First-principles data

crystal; space group; case; method; remark; result; lab value
Ba2Sb; Fm-3m; -; r2SCAN-L; -; "density of states within about 0.2 eV of the Fermi level 0.753 states/eV per atom; mean Fermi velocity 3.483 10⁵ m/s"; -
Rb2KCoH6; Fm-3m, No. 225; -; r²SCAN; -; volume 14.6 Å³ per atom; -
CaCO3; P321; -; r²SCAN; without LO-TO splitting; top optical phonon 1441 cm⁻¹; CaCO3 (Pnma): highest zone-centre phonon 1575 cm⁻¹ (298 K, Raman spectroscopy)
La2Mg3N4; P21/m, No. 11; -; r²SCAN; -; "density 4.90 g/cm³; energy above competing phases 87 meV/atom; cohesive energy 4.68 eV/atom"; -
Mo2NiPt; Pmm2; 1 + 1 superlattice; SevenNet-0 (machine-learned potential); -; highest zone-centre vibration of the computed cell 200.9 cm⁻¹; -
spinel cadmium selenochromite; -; on the r2SCAN+D4 structure; HSE06; on the structure from r²SCAN+D4; electronic permittivity 8.75; electronic permittivity 11.3 (spinel, 80 K)
In2GaAl3As6; C222; -; HSE06; -; calculated band gap 1.63 eV; -
Y5Sc3Se8; R-3m, No. 166; -; r²SCAN; -; "nearest neighbours (Sc–Se) 2.77 Å; nearest neighbours (Y–Se) 2.83 Å"; -